We ran r2SCAN on LiYb2ZnSnSb in P3m1 (no spin) and found that its average volume per atom is 23.2 Å^3/atom. When zinc-blende GaP in F-43m is calculated with PBEsol, the average volume per atom is 20.1 Å^3/atom. When it is measured, the volume is 20.24 Å³/atom (diffraction). We ran PBE+D3(BJ) on hexagonal AgIn₃ in No. 187 (remark: doubtful) and found that its ⟨vF⟩ is 10.80 10⁵ m/s. When cubic NaScIn₂Cl₆ in No. 225 is calculated with r2SCAN+rVV10, the total magnetic moment per atom is 0.00 μB/atom. We ran r2SCAN+rVV10 on monoclinic Te₆ICl₂ in No. 8 and found that its energy above the lowest-energy combination of other phases is 23 meV atom⁻¹. We ran PBEsol on vacancy-ordered double perovskite Rb2SnCl6 in Fm-3m and found that its min. optical phonon freq. at Γ (imag. as negative) is 18.75 cm-1. When orthorhombic Lu₃Ir in No. 62 is calculated with r2SCAN+rVV10, the spin polarization of the current (negative for minority spin) is 0.0 %, the RMS Fermi velocity vF,rms is 2.57 10⁵ m/s, the lowest plasma frequency ωp along any direction is 2.08 eV, the ρ0λ is 29.5 10⁻¹⁶ Ω m², the resistivity–mean free path product along the most favorable axis is 27.5 10⁻¹⁶ Ω m² and the ρλ figure of merit along the least favorable axis is 30.8 10⁻¹⁶ Ω m². When tetragonal NaAg₂SbS₄ in No. 121 (under an applied pressure of 4 GPa) is calculated with PBE, the average volume per atom is 23.7 Å^3/atom. When orthorhombic Tb₃GaO₆ in No. 36 is calculated with r2SCAN (remark: 4f levels left out), the calculated smallest valence-to-conduction band separation at the same k-point is 4.45 eV. We ran r2SCAN+rVV10 on KCu4Se4 in Fm-3 and found that its crystallographic density Dx is 5.01 g/cm3, its energy above the lowest-energy combination of other phases is 49 meV atom⁻¹, its atomization energy per atom is 3.52 eV per atom and its density of states at the Fermi energy is 0.82 per eV per atom. We ran PBE+D3(BJ) on a two-dimensional (2D) nanosheet of rhombohedral LaYGeI₂ in No. 160 (layer number N = 1) and found that its cleavage energy is 0.25 J m⁻². When LuYO3 in Cm is calculated with r2SCAN, the energy above the lowest-energy combination of other phases is 35 meV atom⁻¹ and the atomization energy per atom is 7.22 eV per atom. When cubic NbW₃ in No. 221 is calculated with PBE (remark: doubtful: the cell is unstable against strain in DFT), the second-order elastic constant C11 is -50.05 GPa, the second-order elastic constant C12 is 401.9 GPa and the second-order elastic constant C44 is -188.8 GPa. We ran LDA on neutral interstitial O in orthorhombic Cd₃ZnS₃Se in No. 46 (32-atom host supercell) and found that its calculated width of the largest electronic gap close to EF is 0.678 eV and its calculated energy separation between the highest filled and lowest empty states is 0.678 eV. We ran a calculation of effective masses (r2SCAN on HSE06's structure, without spin-orbit coupling) on Ba2ZnMoO6 in P-3m1 and found that its effective hole mass mh* along the direction of smallest mass is 5.33 mₑ, its hole effective mass in the heaviest direction is 8.00 mₑ, its VB1–VB2 splitting at the VBM is 0.28 eV, its smallest vertical gap to the next band up among states near the conduction band edge is 0.29 eV and its smallest separation ΔE_min to the next band for near-edge hole states is 0.00 eV. We ran PBEsol on a (001) slab of tetragonal tungsten disilicide in No. 139 (15.6 Å thin film) and found that its vacuum work function is 4.56 eV. In the lab, WSi2 (I4/mmm) shows a work function of 4.7 eV (approximate mid-value of reported values). We ran PET-OMat-S (machine-learned potential) on trigonal Mo₂ZrCN₂ in No. 156 and found that its K0 is 276 GPa. When trigonal PbPO₃F in No. 144 is calculated with r2SCAN, the average volume per atom is 18.0 Å^3/atom. When orthorhombic K₂NaFe₂F₇ in No. 68 is calculated with PBE+U, the maximum site-projected spin moment is 3.770 μB. We ran r2SCAN on tetragonal germania and found that its formation energy per atom is -1.82 eV per atom. When it is measured, the formation enthalpy is -580.1 kJ/mol (298.15 K). When a neutral O vacancy (4-fold site) in tetragonal ordered Hf₀.₇₅Ti₀.₂₅O₂ in No. 121 (24-atom host supercell) is calculated with r2SCANh, the calculated width of the largest electronic gap close to EF is 3.039 eV and the calculated energy separation between the highest filled and lowest empty states is 1.385 eV. We ran DD-r2SCANH on cubic lithium perchlorate in No. 216 and found that its calculated band gap is 11.97 eV. When half-Heusler MgAuSn is calculated with PBEsol, the average volume per atom is 22.0 Å^3/atom. As measured, it has a volume of 21.95 Å³/atom (diffraction). We ran HSE06 on K2Zn2AlAs3 in P3m1 and found that its calculated band gap is 1.18 eV. We ran PBE on a (0001) slab of hexagonal BaNiP in No. 194 (non-spin-polarized) and found that its vacuum work function is 1.55 eV. When orthorhombic barium iodide is calculated with HSE06, the calculated smallest valence-to-conduction band separation at the same k-point is 4.19 eV. We ran r2SCAN on hexagonal CsLaO₂ in No. 194 and found that its high-frequency dielectric constant ε∞ is 3.85, its minimum optical vibrational frequency is 33 cm-1 and its highest phonon frequency is 449 cm-1. We ran PBE+D3(BJ) on 2H-WSSe and found that its calculated smallest valence-to-conduction band gap at the same k-point is 1.721 eV. In experiments on WSSe (alloy, P63/mmc), the optical gap is 1.77 eV (1 layer, micro-photoluminescence peak). When tetragonal VNbC in No. 119 is calculated with LDA, the average volume per atom is 12.5 Å^3/atom. When monoclinic RbCdScTe₃ in No. 11 is calculated with the learned potential PET-MAD, at its own relaxed structure and not DFT's, the MLIP equilibrium volume V0 is 35.34 Å^3/atom, the MLIP formation energy of the MLIP-relaxed structure is -1.171 eV per atom and the distance to the convex hull for the structure optimised solely with a machine-learnt potential is 26 meV atom⁻¹. We ran PBEsol on tetragonal PTO in No. 99 (remark: doubtful) and found that its average volume per atom is 12.6 Å^3/atom. Experiment gives it a volume of 12.62 Å³/atom (298 K, diffraction). We ran PET-MAD-S 1.6 (machine-learned potential) on α-cesium hydrogen difluoride in No. 140 and found that its formation energy per atom is -2.42 eV per atom. In the lab, it shows a formation enthalpy of -923.8 kJ/mol, or -2.394 eV/atom (single crystal, 298 K).